PBEsol predicts that tetragonal Ca$_{3}$STe$_{2}$ in #139 has a volume of 28.4 Å³/atom.
r2SCAN+U gives ZnMnF4 in P21/c a volume of 12.3 Å³/atom.
r2SCAN+rVV10 gives rhombohedral NaLi$_{2}$AlF$_{6}$ in #148 a volume of 10.2 Å³/atom.
r2SCAN predicts that orthorhombic LaZnGa in #44 has a volume of 22.5 Å³/atom.
MS-B86bl gives Cu3Au-type Ni$_{3}$Sn (ε_[001] = +2.4%, uniaxial) a volume of 12.6 Å³/atom. As measured, unstrained Ni3Sn (Pm-3m) has a volume of 13.03 Å³/atom (diffraction).
mBEEF gives trigonal YHf$_{2}$N$_{3}$ in #164 (ε_[0001] = +1%, uniaxial) a volume of 12.3 Å³/atom.
r2SCAN predicts that orthorhombic Co$_{6}$GaAl$_{5}$ in #65 (+0.5% biaxial strain parallel to (001)) has a volume of 11.4 Å³/atom.
PBEsol gives cubic Cs$_{2}$TlAlCl$_{6}$ in #225 a volume of 30.2 Å³/atom.
r2SCAN gives Mg5S3SeTe in Imm2 (at 2 GPa) a volume of 24.5 Å³/atom.
r2SCAN gives monoclinic NaPaNp$_{2}$O$_{8}$ in #5 a volume of 12.9 Å³/atom.
r2SCAN+rVV10 gives CsPbDyI6 in P312 a volume of 49.9 Å³/atom.
r2SCAN+D4 predicts that Bi2Te3 in P-3c1 has a volume of 37.0 Å³/atom. When Bi2Te3 (R-3m) is measured, the volume is 33.87 Å³/atom (diffraction).